Simulation summary

At the r2SCAN+rVV10 level, TiBa2Se4 (space group P21/m, monoclinic) shows a bandgap pressure coefficient αP of -44.3 meV/GPa, a computed band gap volume deformation potential of 1.28 eV, a computed direct-gap volume deformation potential aV of 0.90 eV and a bulk modulus (K) of 28.9 GPa.
At the r2SCAN+rVV10 level, Rb2CoVS4 (space group Fddd) shows a bandgap pressure coefficient αP of 6.5 meV/GPa, a computed band gap volume deformation potential of -0.14 eV, a computed direct-gap volume deformation potential aV of 0.48 eV, a volume scaling exponent of the magnetic moment of 0.38 and a bulk modulus (K) of 22.2 GPa.
At the r2SCAN+U level, CaNiMoO9P2 (space group Pnma, orthorhombic) shows a bandgap pressure coefficient αP of -11.8 meV/GPa, a computed band gap volume deformation potential of 0.86 eV, a computed direct-gap volume deformation potential aV of 0.88 eV, a volume scaling exponent of the magnetic moment of 0.10 and a bulk modulus (K) of 72.5 GPa.
At the r²SCAN level, HfTiFe2Rh2Al2 (space group P-4m2) shows a bandgap pressure coefficient αP of 3.7 meV/GPa, a computed band gap volume deformation potential of -0.75 eV, a computed direct-gap volume deformation potential aV of -0.84 eV and a bulk modulus (K) of 205 GPa.
At the r²SCAN level, Sn2Ru3Ta2 (space group R3m, rhombohedral) shows a bandgap pressure coefficient αP of -2.3 meV/GPa, a computed band gap volume deformation potential of 0.49 eV, a computed direct-gap volume deformation potential aV of -1.50 eV and a bulk modulus (K) of 215 GPa.
According to r2SCAN+rVV10, CuAu-ordered AlInAs2 (space group P-4m2, tetragonal) has a bandgap pressure coefficient αP of 96.5 meV/GPa, a computed band gap volume deformation potential of -6.62 eV, a computed direct-gap volume deformation potential aV of -6.62 eV and a bulk modulus (K) of 68.6 GPa.
According to r²SCAN, ZrCa6S8 (space group Fm-3m, cubic) has a bandgap pressure coefficient αP of -36.5 meV/GPa, a computed band gap volume deformation potential of 2.00 eV, a computed direct-gap volume deformation potential aV of 2.00 eV and a bulk modulus (K) of 54.7 GPa.
At the r2SCAN+rVV10 level, In2S3 (space group Cc, monoclinic) shows a bandgap pressure coefficient αP of -14.6 meV/GPa, a computed band gap volume deformation potential of 0.42 eV, a computed direct-gap volume deformation potential aV of 0.42 eV and a bulk modulus (K) of 28.8 GPa. In experiments on In2S3 (I41/amd), the bulk modulus is 63 GPa (powder, high-pressure X-ray diffraction). In experiments on In2S3 (spinel, Fd-3m), the pressure slope of the gap is 76 meV/GPa (298 K, indirect gap, optical absorption).